Computed values

compound, symmetry, system, functional, calculated band-gap energy [eV], measured
triclinic CsSe3Si, "P-1, no. 2", -, r2SCAN-L, 1.62, -
monoclinic Ac2Cs3S6U, "C2/m, no. 12", -, DFT-HSE06, 1.21, -
triclinic C4H5N3O2, "P1, no. 1", at 4.5 GPa, vdW-DF-C09, 1.94, -
tetragonal GeMg2Sb4Si, "I-4, no. 82", -, GW (G₀W₀@HSE06), 1.33, -
orthorhombic Cs2O2, "Immm, no. 71", -, DFT-r2SCAN, 2.14, -
triclinic Ba2K3O6W, "P-1, no. 2", -, DFT-HSE06, 1.08, -
monoclinic O5SiW, "C2/c, no. 15", -, DFT-HSE06, 3.86, -
orthorhombic AlIn4P3Sb2, "Imm2, no. 44", -, DFT-r2SCAN, 0.44, -
C20H19N, P-1, -, DFT-HSE06, 3.99, -
Sr2MgSe3, Immm, -, GLLB-SC, 4.37, -
orthorhombic CoScZr2, "Pnma, no. 62", -, DFT-r2SCAN, 0.00, -
trigonal CTe2Ti2, "P-3m1, no. 164", -, DFT-HSE06, 0.00, -
tetragonal CdMgS4Zn2, "P-42m, no. 111", -, DFT-HSE06, 3.20, -
tetragonal N4ZnZr8, "I4/m, no. 87", -, DFT-r2SCAN, 0.00, -
triclinic Hg2MnS2Se2Zn, "P1, no. 1", -1.5% biaxial strain in the (001) plane, GW (G₀W₀@r2SCAN), 1.18, -
monoclinic CuO2Sn, "C2/m, no. 12", -4.5% biaxial strain in the (010) plane, PBEsol+DMFT, 1.60, -
Cu2CrO5, C2/c, -, DFT-HSE06, 2.46, -
orthorhombic GePY2, "Cmcm, no. 63", -, DFT-r2SCAN, 0.00, -
trigonal ordered HgSe0.5Te0.5, "P3m1, no. 156", -, r2SCAN50, 1.54, -
AgC3O4N, Pbca, -, DFT-HSE06, 2.46, -
rhombohedral InS6Ti3(11-20) surface, "R-3, no. 148", 11.6 Å film, DFT-HSE06, 0.00, -
Ca2SnS4, Cmmm, -, DFT-HSE06, 2.06, Ca2SnS4 (orthorhombic): band gap = 2.32 eV
RbFeSbF6, P1, -, r2SCAN+U, 3.49, -
cubic O8W2Zr, "P213, no. 198", -, DFT-HSE06, 5.20, band gap = 4.0 eV
orthorhombic NaO(0 1 0) surface, "Immm, no. 71", 4.8 Å film, DFT (LDA), 1.59, -
orthorhombic Mo2NbTa2W2, "Amm2, no. 38", -, DFT-HSE06, 0.00, -
orthorhombic H5Li7N4, "Pna21, no. 33", -, DFT-HSE06, 3.83, -
monoclinic Na5O6U, "C2/m, no. 12", -, DFT-HSE06, 0.85, -
RbB3O5, P212121, -, DFT-HSE06, 7.21, -
trigonal F6PbRbTl, "P312, no. 149", -, DFT-HSE06, 4.65, -
monoclinic Ba2IrO12Pt3, "C2/m, no. 12", -, DFT-HSE06, 0.00, -
tetragonal AsIn4N2P, "I-4, no. 82", -1.5% biaxial strain in the (001) plane, HSEsol, 0.53, -